DFT results

lutetium copper telluride (LuCuTe2) [Pnma] | HSE06 hybrid DFT | calculated band gap: 1.14 eV
rhombohedral BaTiO3 [R3m] | RPBE | calculated band gap: 2.64 eV [expt.: BaTiO3 (tetragonal, P4mm): band gap = 3.3 eV]
Fe3Ge2B [P6/mmm] | r2SCAN meta-GGA | largest atomic moment: 2.10 μB | magnetisation: 0.00 T | size of the spin polarisation at Fermi level: 0.0 % | lead of parallel spins over the best other order: -24 meV per magnetic atom
Na3ScTiS5 [Cm] | vdW-DF3-opt2 | volume: 19.3 Å³ per atom
CaF2 [Fm-3m], at 10 GPa | RPBE | volume: 13.1 Å³ per atom [expt.: CaF2 (Fm-3m) at ambient pressure: volume = 13.59 Å³/atom (diffraction)]
rhodium oxide (RhO2) [P42/mnm], 3 GPa | DFT (PBE) | density of states within about 0.2 eV of the Fermi level: 0.639 states/eV per atom
CaLi2SiO4 [I-42m] | HSE06 hybrid DFT | energy of formation: -2.78 eV per atom
NH4SF3 [P-1] | PBE+D3 | volume: 10.6 Å³ per atom
cerium cobalt phosphide (CeCo5P3) [Cmcm] | DFT (PBE) | net moment: 0.00 μB per atom
lithium oxide (Li2O) [Fm-3m] | PET-OMat-S (machine-learned potential) | volume: 8.3 Å³ per atom [expt.: volume = 8.19 Å³/atom (diffraction)]
ytterbium cobalt silicide (YbCo2Si2) [I4/mmm] | r2SCAN meta-GGA | volume: 14.3 Å³ per atom
NiAl intermetallic [P-6m2] | DFT (PBEsol) | density of states within about 0.2 eV of the Fermi level: 0.374 states/eV per atom | mean Fermi velocity: 6.292 10⁵ m/s | shear modulus (Hill average): 77.19 GPa | Young's modulus (Hill average): 199.0 GPa | elastic constant C11: 223.7 GPa | elastic constant C12: 112.8 GPa [expt.: NiAl (Pm-3m): shear modulus = 70 GPa (single crystal, aggregate average of measured single-crystal constants); NiAl (B2, Pm-3m): Young's modulus = 206 GPa]